- ordered Ba0.5Sr0.5Ag2S2 (space group C2/m): AM05 volume per atom 22 Å^3/atom
- Y5S7 (space group C2/m): r2SCAN volume per atom 23 Å^3/atom
- ZnPd(BO3)2 (space group R-3): r²SCAN+rVV10 volume per atom 9 Å^3/atom
- Sr3TiAl2O9 (space group P-3m1), +0.5% biaxial strain in the (0001) plane: HSE06 volume per atom 11 Å^3/atom
- CuWO3 (space group Cm): r2SCAN volume per atom 13 Å^3/atom
- Sc8In (space group I4/mmm): r²SCAN-L volume per atom 24 Å^3/atom
- KCa3GaAl2Ge3O14 (space group Cm): r²SCAN+rVV10 volume per atom 13 Å^3/atom
- CaYSbS (space group R3m): r2SCAN volume per atom 27 Å^3/atom
- WPtHg (space group P4/nmm): MACE-MPA-0 (machine-learned potential) volume per atom 18 Å^3/atom
- ordered Al1.5In0.5O3 (space group C2/m): r2SCAN volume per atom 10 Å^3/atom
- ordered CsCaSb0.25P0.25As0.5 (space group I4mm): r2SCAN volume per atom 38 Å^3/atom
- Ba2BiHgO6 (space group Fm-3m): r2SCAN volume per atom 16 Å^3/atom
- ScCoRh2C (space group P4/mmm): r2SCAN volume per atom 13 Å^3/atom
- Bi2Cu2ZrO4Se2 (space group I4/mmm): r2SCAN volume per atom 15 Å^3/atom
- ordered Ba0.5Ca0.5N2 (space group C2), -1% biaxial strain in the (001) plane: r2SCAN volume per atom 15 Å^3/atom
- Li2AgF3 (space group P-3m1), at 6 GPa: r2SCAN volume per atom 9 Å^3/atom
- C16H11N3 (space group P-1): r²SCAN+D3(BJ) volume per atom 10 Å^3/atom [experiment: volume = 9.89 Å³/atom (293 K, diffraction)]
- As2P (space group C2/m): r²SCAN+rVV10 volume per atom 26 Å^3/atom
- CrTi3N4 (space group Pm-3m): r2SCAN volume per atom 9 Å^3/atom
- CoSb2Te5 (space group P3): r²SCAN+rVV10 volume per atom 30 Å^3/atom
- UPt2In (space group I4/mmm), +1% biaxial strain in the (001) plane: PBEsol volume per atom 19 Å^3/atom
- tetragonal tungsten bronze Ba3ZrTa4O15: r2SCAN volume per atom 14 Å^3/atom
- La4CuO7 (space group C2/m), at 10 GPa: PBEsol volume per atom 14 Å^3/atom
- RbDy2Ag3Te5 (space group Cmcm): r²SCAN+rVV10 volume per atom 30 Å^3/atom [experiment: volume = 30.39 Å³/atom (293 K, diffraction)]